DFT results

Formula; Symmetry; Case; Functional; Remark; Result; experiment
TeS; P1; electrons; HSE06 with spin–orbit coupling; -; "largest ratio of power factor to scattering time at 300 K 5.5 ×10¹⁰ W/(m K² s); largest ratio of power factor to scattering time at 600 K 20 ×10¹⁰ W/(m K² s); largest ratio of power factor to scattering time at 900 K 38 ×10¹⁰ W/(m K² s)"; -
C₃₄H₂₆; P-1; -; r2SCAN+rVV10; -; calculated minimum direct band gap 2.50 eV; -
La₂Ni₄GeAs₃; P-4m2; -; r²SCAN; -; "CIE 1976 lightness 73; a* value 0.00; CIELAB b* 3; C* (CIELAB color) 3"; -
Sr₆GeRu₃SbO₁₈; P1; -; r²SCAN; -; E_f -2.18 eV atom⁻¹; -
Tl₃IF₂; P2₁/m; -; r2SCAN+rVV10; -; "electron mass 2° off the ab-plane normal 0.34 mₑ; conduction-band effective mass at 2° from the a axis 0.56 mₑ; electron effective mass along the b axis 0.68 mₑ"; -
Mg₄RhPt₃; I4/mmm; -; r²SCAN; -; "EFG tensor eigenvalue Vzz for Mg 0.07 ×10²¹ V/m²; asymmetry parameter η of the Mg EFG tensor 0.43; unsigned quadrupole coupling constant (QCC) of Mg 0.337 MHz; highest ν_NQR(Mg) 0.098 MHz; EFG tensor eigenvalue Vzz for Rh 0.56 ×10²¹ V/m²; asymmetry parameter η of the Rh EFG tensor 0.00"; -
BaAgSi₂; Cmcm; -; r²SCAN; -; V/N 23.3 Å³ per atom; -
(110) Sr₃PdIrO₆ surface; C2/c; outermost layer O, subsurface Sr, from the bulk band edges; r²SCAN; -; surface EA 3.25 eV; -
RaRuF₆; R-3m; -; r²SCAN; -; "average volume of radium atoms by Bader partitioning 26.4 Å^3; average volume of ruthenium atoms by Bader partitioning 10.4 Å^3; average volume of fluorine atoms by Bader partitioning 14.4 Å^3"; -
Ni(OH)F; R3m; -; r2SCAN+U+rVV10 shifted to the HSE06 gap; -; "threshold energy for direct absorption of 1 per micrometer 5.76 eV; calculated onset–gap separation (E_onset − E_gap) 0.38 eV; threshold energy for direct absorption of 10 per micrometer 6.59 eV; direct absorption coefficient at 589 nm 0.00 per μm; η_max of an ideal 0.5 μm thick solar cell (direct transitions only) 0.0 %"; -
Na₂CuAsSe₂S₂; C2; -; r²SCAN; -; V/N 23.3 Å³ per atom; -
Ag₂B₂Se₃S; C2; -; r²SCAN; -; "shear elastic modulus 22.1 GPa; elastic modulus 60.8 GPa; Poisson's ratio σ 0.37; theoretical density 5.75 g/cm3; K 78.4 GPa; universal elastic anisotropy index 1.3"; -
Ni₂V₄O₉; P1; -; r2SCAN+U; -; "theoretical density 5.19 g/cm3; formation energy ΔEcp relative to the most competing phases 22 meV per atom"; -
NaLiZnSnSe₄; Pc; using the NaLiZnGeSe₄ cell parameters; GGA-PBEsol; -; "lowest Γ-point phonon frequency excluding acoustic modes (imaginary reported as negative) 29.90 1/cm; average electronic part of the relative permittivity 5.934; zero-frequency electronic refractive index (directional average) 2.436"; -
NaCuCoO₄; P2/m; -; r2SCAN+U; -; "interband ε2 at 3 eV 3.1; interband ε2 at 5 eV 5.5"; -
BiS2; P21; -; r2SCAN+rVV10 and r2SCAN; -; elastic modulus c46 -0.1 GPa; -
C₁₆H₁₂CuN₈; C2/c; -; r2SCAN+rVV10; -; "elastic modulus c11 36.9 GPa; elastic modulus c12 15.1 GPa; elastic modulus c13 18.3 GPa; elastic modulus c22 24.0 GPa; elastic modulus c23 11.1 GPa; elastic modulus c33 16.4 GPa"; -
Ba₂CuO₃; Immm; +1% strain applied along the [001] axis; GGA-PBEsol; -; calculated band gap Eg 0.00 eV; -
LaTa₆Sn₆; P6/mmm; -; r²SCAN; -; calculated band gap Eg 0.00 eV; -
Mg₂FeAsO₆; R3; calculated at 300 K; r2SCAN+U; -; "50% quantile of the κL-weighted phonon frequency distribution 96 1/cm; 90% quantile of the κL-weighted phonon frequency distribution 189 1/cm"; -
gamma-P3N5; Imm2; -; r²SCAN; -; "average QTAIM charge of P 3.58 e; average QTAIM charge of N -2.15 e"; -
Zn4MnSe5; I-4; -; r2SCAN+rVV10; -; "energy above the convex hull 14 meV per atom; energy of cohesion 3.20 eV atom⁻¹; theoretical density 5.15 g/cm3"; Zn0.8Mn0.2Se (alloy, wurtzite, P63mc): density 5.0685 g/cm³ (X-ray density, X-ray diffraction)
MgCdSe₂; P3m1; -; r2SCAN+rVV10 and r2SCAN; -; "conduction-band Fröhlich electron–phonon coupling constant 0.572; e⁻ polaron binding energy 18 meV; m*_pol (electron) 0.17 mₑ; hole Fröhlich coupling constant 1.37; binding energy E_pol of a hole polaron 44 meV; polaron-renormalized hole effective mass 1.4 mₑ"; -
K2Na(O2)2; Ibam; -; HSE; -; largest magnitude of the magnetisation integrated over one O-centred atomic sphere 0.20 Bohr magnetons; -
(001) SrSc₄O₆ surface; Cmcm; outermost layer O, subsurface Sc; r²SCAN; -; workfunction 2.11 eV; -
(001) potassium strontium orthophosphate surface; Pnma; outermost layer Sr, subsurface 2 O, from the bulk band edges; HSE; -; surface ionization potential (IP) 5.70 eV; -
NaMn₃Cl₈; C2/m; -; r2SCAN+U+rVV10; -; "calculated bandgap in the monolayer limit 0.14 eV; calculated minimum spin-conserving direct band gap of the monolayer 0.26 eV"; -
CuSiO3; Pmma; -3% uniaxial strain along [010]; rMS-RPBEl; not the ground state; calculated band gap Eg 1.11 eV; unstrained CuSiO3 (dehydrated dioptase, R-3): band gap 3.52 eV (powder, 300 K, UV-VIS reflectance)
CuInSiSe4; I-4; at 300 K; r2SCAN+rVV10; -; "frequency below which phonons contribute 50% of κL in 100 nm grains 40 1/cm; frequency below which phonons contribute 90% of κL in 100 nm grains 69 1/cm"; -
SrMgO₂; Pnma; p-type conduction; r2SCAN with spin–orbit coupling; -; "thermoelectric power (TEP) at 600 K with doping of 1e+18 per cubic centimetre 792 μV/K; thermoelectric power (TEP) at 600 K with doping of 1e+19 per cubic centimetre 594 μV/K; thermoelectric power (TEP) at 600 K with doping of 1e+20 per cubic centimetre 395 μV/K; thermoelectric power (TEP) at 600 K with doping of 1e+21 per cubic centimetre 199 μV/K"; -
Ca₂MgIr₂In₃; Cm; Ir-193 Mossbauer data; r²SCAN; -; ⟨δ⟩ relative to Ir metal 0.54 mm/s; -
Pd₂AuF₆; C2/m; -; r2SCAN+rVV10; -; elastic modulus c46 2.2 GPa; -